silicon-I (Si), under 6 GPa pressure by DFT (PBEsol) -> Gruneisen gamma at 300 K 0.086, isobaric heat capacity at 300 K 19.46 J/(mol K), entropy at 298.15 K 19.36 J/(mol K); vs measured: Si (Fd-3m) at ambient pressure: Grüneisen parameter 0.466 (295 K, from compiled thermal expansion); Si (cubic, Fd-3m) at ambient pressure: heat capacity 20 J/(mol K) (single crystal), standard entropy 4.5 cal/(mol K)
rock-salt potassium bromide (KBr) [Fm-3m, No. 225] by DFT (PBEsol) (remark: doubtful) -> Gruneisen gamma at 300 K 1.598, isobaric heat capacity at 300 K 51.84 J/(mol K); vs measured: Grüneisen parameter 1.68 (298.15 K, thermodynamic), heat capacity 52.3 J/(mol K) (298 K)
cubic indium arsenide (InAs) [F-43m, No. 216], under 4.5 GPa pressure by DFT (PBEsol) -> Gruneisen gamma at 300 K 0.159, isobaric heat capacity at 300 K 47.12 J/(mol K), entropy at 298.15 K 77.14 J/(mol K); vs measured: InAs (F-43m) at ambient pressure: Grüneisen parameter 0.57 (high-temperature value, thermal expansion), standard entropy 75.7 J/(mol K) (single crystal, 298 K); InAs (cubic, F-43m) at ambient pressure: heat capacity 47.78 J/(mol K)
zinc-blende CdS [F-43m] by DFT (PBEsol) -> Gruneisen gamma at 300 K 0.464, isobaric heat capacity at 300 K 46.36 J/(mol K), entropy at 298.15 K 72.58 J/(mol K); vs measured: CdS (P63mc): Grüneisen parameter 0.61 (298 K), heat capacity 47.3 J/(mol K) (298.15 K, evaluated compilation), standard entropy 17 cal/(mol K) (298.16 K)